Computed values

crystal	symmetry	system	theory	remark	result	lab value
AuCuAg	P3m1, trigonal	-	HSEsol	-	average DOS within approximately ±0.2 eV of the Fermi level 0.217 states/eV per atom	-
VTiMoS6	P3m1, trigonal	-	r2SCAN+D3(BJ)	doubtful: the average over energy may be far from the value at the Fermi level itself, and can even change the other way	average DOS within approximately ±0.2 eV of the Fermi level 0.254 states/eV per atom	-
Ti4NiAg	P4/mmm	-1% biaxial strain in the (110) plane	DFT-LDA	-	average DOS within approximately ±0.2 eV of the Fermi level 0.686 states/eV per atom	-
CuGe2Sb3	Imm2	-	hybrid DFT (HSE06)	-	average DOS within approximately ±0.2 eV of the Fermi level 0.085 states/eV per atom	-
SnGe5Si2	P3m1, trigonal	-	r2SCAN-L	-	average DOS within approximately ±0.2 eV of the Fermi level 0.042 states/eV per atom	-
delta′-NbN	-	under 2.5 GPa	DFT (PBEsol)	-	average DOS within approximately ±0.2 eV of the Fermi level 0.202 states/eV per atom; mean magnitude of the group velocity on the Fermi surface 4.805 10⁵ m/s; VRH shear modulus G 215.6 GPa; VRH-averaged elastic modulus E 537.6 GPa; elastic constant C11 634.5 GPa; elastic constant C12 237.1 GPa	NbN (hexagonal epsilon, P63/mmc) at ambient pressure: shear modulus 201 GPa (ceramic, 300 K, ultrasonic measurements); NbN (hexagonal) at ambient pressure: Young's modulus 480 GPa
B2 PdIn	-	-	HSEsol	-	average DOS within approximately ±0.2 eV of the Fermi level 0.254 states/eV per atom; mean magnitude of the group velocity on the Fermi surface 14.05 10⁵ m/s	-
Pb2CdSnTe4	P4mm, tetragonal	-2.4% biaxial (110) strain at constant perpendicular cell length	optB88-vdW	-	average DOS within approximately ±0.2 eV of the Fermi level 0.120 states/eV per atom; strain-induced change in total energy 14.26 meV atom⁻¹; mean biaxial stress (tension positive) -2.991 GPa	-
(1 1 0)-oriented Au3Cu2Ge surface	P4/mmm, tetragonal	slab thickness = 8.8 Å	SCAN+rVV10	doubtful	average DOS within approximately ±0.2 eV of the Fermi level 0.264 states/eV per atom	-
ScZrGa4	Imm2	-	DFT (r2SCAN)	-	average DOS within approximately ±0.2 eV of the Fermi level 0.377 states/eV per atom	-
BaAgZn2Ga	Imm2, orthorhombic	under 2 GPa	vdW-DF2	-	average DOS within approximately ±0.2 eV of the Fermi level 0.556 states/eV per atom	-
HfZr3	Pmm2	-	SOGGA	-	average DOS within approximately ±0.2 eV of the Fermi level 1.019 states/eV per atom	-
SrLi2Ni	Cmcm	-	DFT (r2SCAN)	-	average DOS within approximately ±0.2 eV of the Fermi level 0.397 states/eV per atom; VRH shear modulus G 14.34 GPa; VRH-averaged elastic modulus E 36.32 GPa; Poisson's ratio (Voigt–Reuss–Hill average) 0.266; polycrystalline longitudinal elastic wave velocity v_l 3.893 km s⁻¹; transverse acoustic velocity v_T in polycrystalline form 2.198 km s⁻¹	-
AgCu3Al4	Cmmm, orthorhombic	-	r2SCAN+SOC	-	average DOS within approximately ±0.2 eV of the Fermi level 0.234 states/eV per atom	-
(11-20)-oriented ScAgGe surface	P-6m2, hexagonal	slab thickness = 8.6 Å	hybrid DFT (HSE06)	-	average DOS within approximately ±0.2 eV of the Fermi level 0.384 states/eV per atom	-
LaAg2Al3	P6/mmm	-	hybrid DFT (HSE06)	-	average DOS within approximately ±0.2 eV of the Fermi level 0.255 states/eV per atom; VRH shear modulus G 52.85 GPa; VRH-averaged elastic modulus E 131.4 GPa; elastic constant C11 147.0 GPa; elastic constant C12 55.14 GPa; elastic constant C13 48.69 GPa	-
Fe3Co3Ni	I4mm, tetragonal	+1.2% (110) biaxial strain	DFT (r2SCAN)	-	average DOS within approximately ±0.2 eV of the Fermi level 0.646 states/eV per atom; spin polarization ratio near the Fermi energy -60.93 %; maximum site-projected spin moment 2.915 μB; strain-induced change in total energy 0.623 meV atom⁻¹; mean biaxial stress (tension positive) 0.855 GPa	-
NbCu2Co	P4/mmm, tetragonal	-	SCAN+rVV10	-	average DOS within approximately ±0.2 eV of the Fermi level 1.049 states/eV per atom; mean magnitude of the group velocity on the Fermi surface 3.185 10⁵ m/s	-
LaTaNbCu2	I-4m2, tetragonal	at the lattice parameters of LaTaNbIr2	DFT-LDA	-	average DOS within approximately ±0.2 eV of the Fermi level 1.358 states/eV per atom	-
Ta2Ru4CoNi	P4/mmm, tetragonal	-	DFT (PBEsol)	-	average DOS within approximately ±0.2 eV of the Fermi level 1.015 states/eV per atom	-
TaNiAl	Imma, orthorhombic	-	optPBE-vdW	-	average DOS within approximately ±0.2 eV of the Fermi level 0.948 states/eV per atom	-
ZrCoZn5	P4/mmm, tetragonal	-1.6% (001) biaxial strain	DFT (PBEsol)	-	average DOS within approximately ±0.2 eV of the Fermi level 0.711 states/eV per atom; strain-induced change in total energy 1.888 meV atom⁻¹; mean biaxial stress (tension positive) -1.183 GPa	-
Sr4PdCuZn2	P-6m2, hexagonal	-	HSE03	-	average DOS within approximately ±0.2 eV of the Fermi level 0.707 states/eV per atom	-
Cd5Cu	P4/mmm, tetragonal	at the lattice parameters of Au5Cu	MS-PBEl	-	average DOS within approximately ±0.2 eV of the Fermi level 0.293 states/eV per atom	-